Calculated properties

As measured, IrAs3 (Im-3) has a density of 9.12 g/cm³ (skutterudite, 298 K, X-ray density). Calculations on skutterudite iridium triarsenide with r2SCAN yield a hull distance of 0.0 meV per atom, a cohesion energy of 4.43 eV/atom, a ρ_calc of 8.97 g/cm³ and a formation enthalpy with spin-orbit coupling of -0.488 eV/atom.

Calculations on a neutral Ga vacancy in Zn2Ga2Al3 [P-1] (28-atom cell, from the pure elements) with PET-OMat-S (machine-learned potential) (remark: doubtful: it relaxed to a cell whose proportions differ from the given one's by over 8%) yield a ΔE_f of 0.2 eV.

Experiment gives ZnGeN2 (Pna21) a volume of 11.40 Å³/atom (diffraction). With optB88-vdW, we obtain for orthorhombic ZnGeN2 [Pna21] a mean atomic volume of 12 Å^3/atom.

Calculations on BCa₂Pd₆Zn [R3̄m, #166] with r2SCAN yield a lightness in the CIE L*a*b* color space of 81, a CIE a* of 1, a CIELAB yellow-blue coordinate b* of 4 and a C*_ab of 4.

Calculations on AuPd₃Sr₆ [P2₁/m, #11] with r2SCAN yield a (ρλ)_max (worst transport axis) of 65.5 ×10⁻¹⁶ Ω m².

With r2SCAN+rVV10, we obtain for GaGe₃Ru₄ [Im3̄m, #229] a bulk modulus of 242 GPa.

With HSE06, we obtain for I₆MgPa [C2/m, #12] a calculated minimum direct band gap of 2.94 eV.

Calculations on CuPaS3 [Cmcm] with r2SCAN yield a ΔE_f of -1.4 eV/atom.

With r2SCAN+rVV10, we obtain for non-crystalline HfO₂-SiO₂-Al₂O₃ (molar ratio 66.3:23.2:10.5) (remark: a learned potential made the glass) an optical relative permittivity ε_opt of 3.59 and a total static dielectric constant of 14.3.

With HSE06, we obtain for a complex of Ga-site B and Ga-site Cu in zinc-blende gallium arsenide [F4̄3m, #216] an E_b for B_{Ga}⁰ + Cu_{Ga}⁰ → (B_{Ga}-Cu_{Ga})⁰ (positive if bound) of 0.08 eV, an E_b for B_{Ga}⁰ + Cu_{Ga}⁻¹ → (B_{Ga}-Cu_{Ga})⁻¹ (positive if bound) of 0.12 eV and an E_b for B_{Ga}⁰ + Cu_{Ga}⁻² → (B_{Ga}-Cu_{Ga})⁻² (positive if bound) of 0.04 eV.

Calculations on Hf₃OP [Cmcm, #63] with r2SCAN yield a ρ_calc of 12.60 g/cm³, an avg. NN distance r_NN of 2.335 Å, a lattice parameter along the a axis of 3.408 Å, a lattice constant b of 10.96 Å, a cell parameter along the c axis of 8.225 Å and an average of the 6 shortest interatomic distances from the O site of 2.300 Å.

Calculations on Sc2NiGa [P4/mmm] with PBEsol yield a bulk modulus of 101 GPa.

Experimentally, CaV2O6 (C2/m) has a bulk modulus of 49.1 GPa (powder, high-pressure synchrotron X-ray diffraction). Calculations on CaV₂O₆ (calcium metavanadate) [C2/m, #12] with r2SCAN yield a bulk modulus of 34 GPa.

With r2SCAN+rVV10, we obtain for Ag₃Cl₃F [Cmcm, #63] a free-carrier plasma frequency of 2.63 eV, a Fermi velocity v_F (rms) of 4.06 ×10⁵ m/s, a ρ_0 × λ of 30.4 ×10⁻¹⁶ Ω m², a smallest principal plasma frequency of 0.37 eV, a maximum plasma energy ħω_p of 4.00 eV and a ρλ product along the best axis of 13.2 ×10⁻¹⁶ Ω m².

Calculations on Ag₁₁SrZn [C2/m, #12] with r2SCAN yield an occupation n_4d per Ag atom of 9.9, a normalized first moment of the occupied Ag 4d projected density of states about E_F of -4.84 eV, an occupation n_3d per Zn atom of 10 and a normalized first moment of the occupied Zn 3d projected density of states about E_F of -7.64 eV.

Calculations on Mn₂Pu [R3̄m, #166] with r2SCAN yield an abs(m_spin) on Pu (SOC) of 4.86 μ_B, an abs(m_spin) on Mn (SOC) of 3.40 μ_B and a net spin moment with SOC of 2.29 μB per formula unit.

With r2SCAN, we obtain for CdGe₄Te₅ [I4/mmm, #139] a ρ_calc of 6.426 g/cm³, an avg. NN distance r_NN of 2.956 Å, a lattice parameter along the a axis of 4.235 Å, a cell parameter along the c axis of 30.00 Å and an average of the 6 shortest interatomic distances from the Ge site of 2.993 Å.

Calculations on Cu₂NiRh [P4mm, #99] with r2SCAN+SOC yield a magnetocrystalline anisotropy constant of 1.86 MJ/m³, an E_MCA of 0.28 meV per magnetic atom, an anisotropy field of 13 T, a magnetic hardness parameter κ of 4.14, a theoretical (BH)_max of 27 kJ/m³ and a spin magnetization of 0.37 T.

With PBEsol, we obtain for AlGa₃P₂Sb₂ [Amm2, #38] (on the lattice of Ga3AlP2As2) a calculated minimum direct band gap of 0.298 eV.

With r2SCAN, we obtain for olivine-type CaGaO₄Y an occupation n_4d per Y atom of 1.1, a centre of gravity of the occupied Y 4d states with respect to the top of the valence band of -1.87 eV, an occupation n_4s per Ga atom of 0.6, a centre of gravity of the occupied Ga 4s states with respect to the top of the valence band of -6.10 eV, an occupation n_4p per Ga atom of 0.8 and a centre of gravity of the occupied Ga 4p states with respect to the top of the valence band of -2.50 eV.

Calculations on Br₂C₃Ca₃ [Cmcm, #63] with r2SCAN yield a distance between nearest carbon atoms of 1.33 Å, a shortest Ca–C bond length of 2.51 Å and a shortest Ca–Br bond length of 2.88 Å.

Calculations on an orthorhombic Sr₃Sn₂O₇(100)/cubic BeS(110) stack with r2SCAN+rVV10 yield a W_sep of 0.84 J m-2, a minimum interfacial distance of 1.49 Å and a dipole-induced potential shift at the interface of -2.67 eV.

Calculations on La2TeS [P63/mmc] with PBEsol yield a minimum optical phonon frequency ω_min at the Γ point (imaginary modes negative) of 63.15 cm⁻¹.

Calculations on a Sn vacancy defect in Ca₂SnO₄ (calcium orthostannate) [Imma, #74] with r2SCAN with HSE06 band edges (remark: further charges may be stable) yield a (+1/+2) double donor level above the valence band of 0.88 eV, a (+1/+2) double donor level below the conduction band of 2.86 eV, a (0/+1) donor level above the valence band of 0.98 eV, a (0/+1) donor level below the conduction band of 2.76 eV, a (-1/0) acceptor level above the valence band of 1.65 eV and a (-1/0) acceptor level below the conduction band of 2.09 eV.

Calculations on AlIn₃Sb₄ [Amm2, #38] with B3LYP yield a calculated minimum direct band gap of 0.948 eV.

With r2SCAN, we obtain for Rh₂Zr [P6₃/mmc, #194] an interband ε_2 averaged over 800–2500 nm of 25.

With PET-MAD-S 1.6 (machine-learned potential), we obtain for Ba₂Bi₃PZn₄ [C222, #21] (+3% biaxial strain in the (001) plane) (remark: doubtful: it relaxed to a cell whose proportions differ from the given one's by over 8%) a mean atomic volume of 27 Å^3/atom.

With r2SCAN+rVV10, we obtain for the (110) surface plane of Ga₂GeTe [I4̄2d, #122] (outermost layer Ga, subsurface GeTe) a calculated E_g,surf of 0.78 eV.

Calculations on AuIn₈Sr₂ [P4/mmm, #123] with r2SCAN yield a calculated E_g of 0.0 eV.

With r2SCAN, we obtain for Hf₂MgPd₃ [P4/mmm, #123] a shortest Hf–Pd bond length of 2.79 Å and a shortest Mg–Pd bond length of 2.85 Å.

With r2SCAN, we obtain for Ti4Ru3Ga [P4/mmm] an Im ε_inter at ħω = 0.5 eV of 41, an Im ε_inter at ħω = 0.75 eV of 35, an Im ε_inter at ħω = 1 eV of 33, an Im ε_inter at ħω = 1.25 eV of 28, an Im ε_inter at ħω = 1.5 eV of 28 and an Im ε_inter at ħω = 2 eV of 31.

With r2SCAN, we obtain for Ag₂CdS₂Se₂Si [Pc, #7] a direction-averaged hole mass m_h (harmonic mean) of 0.870 mₑ, a maximum phonon frequency at Γ (simulation cell) of 504.3 cm⁻¹ and an excess enthalpy over a mechanical mixture of Pmn21 Ag₂CdSiS₄ and Pmn21 Ag₂CdSiSe₄ of 0.883 meV per atom.